Simulation summary

Formula & Space group & System & Functional & Remark & Result & experimental value \\
\hline
tetragonal Ni5InP & P4/mmm, no. 123 & - & PBEsol+DMFT & - & electronic heat capacity coefficient γ 4.669 mJ/(mol K²) & - \\
trigonal V2CSe2 & P-3m1, no. 164 & - & r2SCAN+rVV10 & - & energy above hull 104 meV/atom; cohesive energy 5.36 eV/atom; states at Fermi level 0.21 per eV per atom; unenhanced Sommerfeld coefficient 2.50 mJ/(mol K²); density 6.06 g/cm³ & - \\
tetragonal YbCuAs2 & P4/nmm, no. 129 & - & r2SCAN meta-GGA & - & energy above hull 0.0 meV/atom; cohesive energy 3.70 eV/atom; states at Fermi level 0.79 per eV per atom; unenhanced Sommerfeld coefficient 7.44 mJ/(mol K²); density 8.68 g/cm³; formation energy with spin-orbit coupling -0.807 eV/atom & - \\
monoclinic Ho3Co2Ge4 & C2/m, no. 12 & - & r2SCAN meta-GGA & - & energy above hull 8 meV/atom; states at Fermi level 0.46 per eV per atom; unenhanced Sommerfeld coefficient 9.81 mJ/(mol K²); density 9.05 g/cm³; net moment without 4f moments 0.00 μB per formula unit & - \\
trigonal YTi2N3 & P-3m1, no. 164 & - & PBEsol+DMFT & - & electronic heat capacity coefficient γ 6.324 mJ/(mol K²) & - \\
orthorhombic cesium europium bromide (CsEuBr3) & Pnma, no. 62 & - & r2SCAN+rVV10 & - & isochoric heat capacity (50 K) 85.0 J/(mol K); isochoric heat capacity (100 K) 110.5 J/(mol K); isochoric heat capacity (200 K) 121.0 J/(mol K); isochoric heat capacity (298 K) 123.0 J/(mol K); isochoric heat capacity (600 K) 124.5 J/(mol K); isochoric heat capacity (1000 K) 124.5 J/(mol K) & - \\
monoclinic La7Fe4C9 & C2/m, no. 12 & - & r2SCAN meta-GGA & - & energy above hull 0.0 meV/atom; cohesive energy 5.99 eV/atom; states at Fermi level 0.22 per eV per atom; unenhanced Sommerfeld coefficient 10.6 mJ/(mol K²); density 6.34 g/cm³ & - \\
monoclinic Ba5SnTe6 & C2/m, no. 12 & - & r2SCAN+rVV10 & - & isochoric heat capacity (50 K) 197 J/(mol K); isochoric heat capacity (100 K) 266 J/(mol K); isochoric heat capacity (200 K) 290 J/(mol K); isochoric heat capacity (298 K) 295 J/(mol K); isochoric heat capacity (600 K) 299 J/(mol K); isochoric heat capacity (1000 K) 299 J/(mol K) & - \\
orthorhombic RuNi2Pt3 & Amm2, no. 38 & - & PBEsol+DMFT & - & electronic heat capacity coefficient γ 36.084 mJ/(mol K²) & - \\
monoclinic Y2MgIr2 & C2/c, no. 15 & - & r2SCAN meta-GGA & - & energy above hull 28 meV/atom; cohesive energy 5.61 eV/atom; states at Fermi level 0.36 per eV per atom; unenhanced Sommerfeld coefficient 4.25 mJ/(mol K²); density 9.17 g/cm³; formation energy with spin-orbit coupling -0.759 eV/atom & - \\
Mg3Nb2O8 & Cmce & - & r2SCAN meta-GGA & - & vibrational entropy (50 K) 9 J/(mol K); vibrational entropy (100 K) 43 J/(mol K); vibrational entropy (200 K) 136 J/(mol K); vibrational entropy (298 K) 222 J/(mol K); vibrational entropy (600 K) 412 J/(mol K); vibrational entropy (1000 K) 568 J/(mol K) & - \\
cubic Li2MgIr & P-43m, no. 215 & - & r2SCAN meta-GGA & - & energy above hull 122 meV/atom; cohesive energy 3.15 eV/atom; states at Fermi level 0.32 per eV per atom; unenhanced Sommerfeld coefficient 3.00 mJ/(mol K²); density 6.58 g/cm³; formation energy with spin-orbit coupling -0.129 eV/atom & - \\
rhombohedral TiTa3V2N6 & R32, no. 155 & - & PBEsol+DMFT & - & electronic heat capacity coefficient γ 13.42 mJ/(mol K²) & - \\
Ag2BeSiTe4 & I-4 & - & r2SCAN+rVV10, harmonic & - & ratio of the lowest phonon gap's upper edge to its lower (1 if there is no gap) by r2SCAN 2.13; zero-point energy by r2SCAN 31.2 meV per atom; vibrational entropy at 298 K by r2SCAN 315.2 J/(mol K) & - \\
a-Zn0.54In0.46O1.23 & - & - & r2SCAN+rVV10 & a learned potential made the glass & vibrational entropy at 300 K 2.80 k_B per atom; zero-point energy 58.0 meV/atom & - \\
tetragonal RbMnBeAs2 & I-4m2, no. 119 & - & r2SCAN meta-GGA & - & energy above hull 28 meV/atom; cohesive energy 3.20 eV/atom; states at Fermi level 0.28 per eV per atom; unenhanced Sommerfeld coefficient 3.35 mJ/(mol K²); density 4.33 g/cm³ & - \\
Ni2Ge & Pnma & - & r2SCAN meta-GGA & - & isochoric heat capacity (50 K) 17.4 J/(mol K); isochoric heat capacity (100 K) 44.1 J/(mol K); isochoric heat capacity (200 K) 64.2 J/(mol K); isochoric heat capacity (298 K) 69.6 J/(mol K); isochoric heat capacity (600 K) 73.5 J/(mol K); isochoric heat capacity (1000 K) 74.4 J/(mol K) & - \\
monoclinic Sc5Se8 & C2/m, no. 12 & - & r2SCAN+rVV10 & - & energy above hull 78 meV/atom; cohesive energy 5.11 eV/atom; states at Fermi level 0.36 per eV per atom; unenhanced Sommerfeld coefficient 10.9 mJ/(mol K²); density 4.47 g/cm³ & - \\
orthorhombic CoRh3 & Imm2, no. 44 & - & r2SCAN meta-GGA & - & energy above hull 28 meV/atom; cohesive energy 5.25 eV/atom; states at Fermi level 1.03 per eV per atom; unenhanced Sommerfeld coefficient 9.68 mJ/(mol K²); density 11.53 g/cm³ & - \\
tetragonal La4In3Ga & P4/mmm, no. 123 & - & r2SCAN meta-GGA & - & energy above hull 35 meV/atom; cohesive energy 3.85 eV/atom; states at Fermi level 0.42 per eV per atom; unenhanced Sommerfeld coefficient 7.92 mJ/(mol K²); density 6.73 g/cm³ & - \\
tetragonal In2BiP & P-4m2, no. 115 & - & DFT (PBEsol) & - & mean linear thermal expansion coefficient at 300 K 4.854 10⁻⁶/K; mean Grüneisen parameter at 300 K 0.546; heat capacity at constant pressure at 300 K 95.12 J/(mol K); entropy at 298.15 K 168.40 J/(mol K) & - \\
tetragonal Ti2Si & I4/mcm, no. 140 & - & PBEsol+DMFT & - & electronic heat capacity coefficient γ 4.059 mJ/(mol K²) & - \\
rock-salt lithium bromide (LiBr) & Fm-3m, no. 225 & - & DFT (PBEsol) & - & mean linear thermal expansion coefficient at 300 K 43.49 10⁻⁶/K; mean Grüneisen parameter at 300 K 1.918; heat capacity at constant pressure at 300 K 50.62 J/(mol K); entropy at 298.15 K 71.86 J/(mol K) & linear thermal expansion coefficient = 48.9 10⁻⁶/K (NaCl structure, 300 K, dilatometer), Grüneisen parameter = 1.7 (298.15 K, thermodynamic), heat capacity = 11.69 cal/(mol K) (298 K), standard entropy = 74.1 J/(mol K) (cubic, 298 K) \\
a-In0.67Mg0.19W0.14O1.615 & - & - & r2SCAN+rVV10 & a learned potential made the glass & vibrational entropy at 300 K 2.59 k_B per atom; zero-point energy 64.6 meV/atom & - \\
monoclinic BaCoInO4 & C2/c, no. 15 & - & PET-OMat, harmonic, at constant volume, on a structure that the potential relaxed and DFT didn't & - & harmonic heat capacity at 298 K by a learned potential 147.7 J/(mol K) & - \\
Hf2TiN2 & R-3m & +2.25% shear strain between [0001] and [1-100] & PBEsol+DMFT & - & electronic heat capacity coefficient γ 3.915 mJ/(mol K²) & - \\
trigonal LuCuSe2 & P3m1, no. 156 & - & r2SCAN, harmonic & - & ratio of the lowest phonon gap's upper edge to its lower (1 if there is no gap) by r2SCAN 1; zero-point energy by r2SCAN 24.1 meV per atom; vibrational entropy at 298 K by r2SCAN 158.8 J/(mol K) & - \\
monoclinic Sr2ErRuO6 & P21/c, no. 14 & - & r2SCAN meta-GGA & - & isochoric heat capacity (50 K) 41 J/(mol K); isochoric heat capacity (100 K) 99 J/(mol K); isochoric heat capacity (200 K) 169 J/(mol K); isochoric heat capacity (298 K) 203 J/(mol K); isochoric heat capacity (600 K) 235 J/(mol K); isochoric heat capacity (1000 K) 244 J/(mol K) & - \\
Ti2TaAl3 & P2/m & - & PBEsol+DMFT & - & electronic heat capacity coefficient γ 10.266 mJ/(mol K²) & - \\
tetragonal Fe2RhPd & P4/mmm, no. 123 & - & r2SCAN meta-GGA & - & energy above hull 63 meV/atom; cohesive energy 4.85 eV/atom; states at Fermi level 0.52 per eV per atom; unenhanced Sommerfeld coefficient 4.92 mJ/(mol K²); density 9.74 g/cm³ & - \\
PdAuIn2 & P-3m1 & - & r2SCAN, harmonic & - & ratio of the lowest phonon gap's upper edge to its lower (1 if there is no gap) by r2SCAN 1.06; zero-point energy by r2SCAN 19.9 meV per atom; vibrational entropy at 298 K by r2SCAN 176.4 J/(mol K) & - \\
half-Heusler HoNiSb & - & - & r2SCAN meta-GGA & - & isochoric heat capacity (50 K) 24.9 J/(mol K); isochoric heat capacity (100 K) 53.4 J/(mol K); isochoric heat capacity (200 K) 68.4 J/(mol K); isochoric heat capacity (298 K) 72.0 J/(mol K); isochoric heat capacity (600 K) 74.1 J/(mol K); isochoric heat capacity (1000 K) 74.7 J/(mol K) & - \\